Crystal  Symmetry  Case  Functional  Remark  Result  experiment
CuInHfO4  R3m  -  r2SCAN meta-GGA  -  highest Γ-point phonon frequency without LO–TO splitting 935 1/cm  -
orthorhombic TlTaB2O6  Pmn2_1  -  DFT (PBE)  -  density ρ 5.72 g/cm^3; E_compound − E_competing phases -27 meV/atom; cohesive energy per atom 6.52 eV per atom  -
triclinic CuTiBr6  P-1  -  r2SCAN+rVV10  -  density ρ 3.96 g/cm^3; E_compound − E_competing phases 74 meV/atom; cohesive energy per atom 3.16 eV per atom  -
trigonal Pb2SSe  P3m1  -  DFT (PBEsol)  -  mean atomic volume 33.3 A^3/atom  -
rhombohedral LuYAl2O6  R3  -  r2SCAN meta-GGA  -  self-trapped hole (STH) binding energy 0.54 eV; depth of the hole polaron level 1.75 eV  -
calcite-type indium borate  R-3c  -4.5% equibiaxial strain in (10-10)  HSE06@PBE  -  theoretical Eg (direct) 5.439 eV  -
rhombohedral Ra2SbI  R-3m  -  G0W0 from r2SCAN (with r2SCAN's spin-orbit coupling added)  -  theoretical G0W0+SOC direct band gap 2.03 eV; theoretical energy difference between the lowest direct and fundamental quasiparticle gaps (G₀W₀ including spin–orbit coupling) 0.05 eV  -
Ca3Cu2O4Br2  I4/mmm  -  r2SCAN+rVV10  -  maximum magnetic moment on an individual atom 0.49 Bohr magnetons; magnetisation μ0M 0.00 T; lowest energy among non-FM spin configurations, referenced to FM -62 meV per magnetic atom  -
Ga3In2Sb5  R3m  (11-20) surface, 6.7 Å film  DFT-LDA  doubtful: the gap is so narrow that the bands may be crossed or inverted  theoretical Eg (direct) 0.382 eV  bulk Ga0.6In0.4Sb (alloy, F-43m): band gap 0.4 eV (polycrystal, 300 K, electrical and optical)
cadmium chloride  -  sheet, bilayer, one layer rotated by 180°, Cl directly above Cl  PBE+D3(BJ)  -  binding energy per unit area between the two layers 0.120 J/m^2  -
tetragonal PbHCl  P4/nmm  -  DFT (PBE)  doubtful  me* 0.26 m_e  -
monoclinic Li4HgS3  C2/m  -  r2SCAN meta-GGA  -  density ρ 3.43 g/cm^3; E_compound − E_competing phases 26 meV/atom; cohesive energy per atom 3.12 eV per atom  -
rhombohedral W5Mo3  R32  -  DFT (PBEsol)  -  formation energy 0.09 eV per atom  -
cubic Ni9Ga7  Pm-3m  -  r2SCAN meta-GGA  -  density ρ 9.02 g/cm^3; E_compound − E_competing phases 56 meV/atom; cohesive energy per atom 4.19 eV per atom; density of states at the Fermi level 0.51 per eV per atom  -
cubic Mo3Cu  Pm-3m  -  r2SCAN meta-GGA  -  e-ph coupling constant 0.459; mean free path of electrons at 300 K 7.699 nm  -
monoclinic In3GaSe4  Pm  sheet, 1 layer thick  MACE-MPA-0+D3(BJ) (machine-learned potential)  -  cleavage energy 0.28 J/m^2  -
orthorhombic BaCaMgTe3  Cmcm  -  HSE06 hybrid DFT  -  theoretical smallest direct band-gap energy Eg,dir 2.35 eV  -
tetragonal CdAu2Se4  P-4  -  HSE06 hybrid DFT  -  theoretical band-gap energy 1.26 eV  -
Pt  Fm-3m  +3% uniaxial strain along [110]  GFN1-xTB (tight binding)  -  mean atomic volume 17.3 A^3/atom  unstrained Pt (Fm-3m): volume 15.09 Å³/atom (diffraction)
tetragonal holmium tetraboride  P4/mbm  -  DFT (PBE)  -  mean atomic volume 10.1 A^3/atom  -
cubic carbon  Fd-3m  +0.8% uniaxial deformation along [001]  PBE0@PBE  -  theoretical Eg (direct) 7.530 eV  unstrained C (diamond, Fd-3m): smallest direct gap 7.3 eV (Γ25'v to Γ15c)
orthorhombic CrAlB  Cmcm  non-spin-polarized  r2SCAN meta-GGA  -  density ρ 4.91 g/cm^3; cohesive energy per atom 4.75 eV per atom; density of states at the Fermi level 0.27 per eV per atom  -
hexagonal TiCrAlC  P-6m2  P3m1 ordering, 0% unlike pairs  DFT-LDA  -  electronic density of states near the Fermi level (within about 0.4 eV) 0.602 states/eV per atom  -
tetragonal MgCoSi  P4_122  -  r2SCAN meta-GGA  -  maximum magnetic moment on an individual atom 0.98 Bohr magnetons; magnetisation μ0M 0.27 T; abs((N_↑ − N_↓)/(N_↑ + N_↓)) at EF 35 %; lowest energy among non-FM spin configurations, referenced to FM 42 meV per magnetic atom  -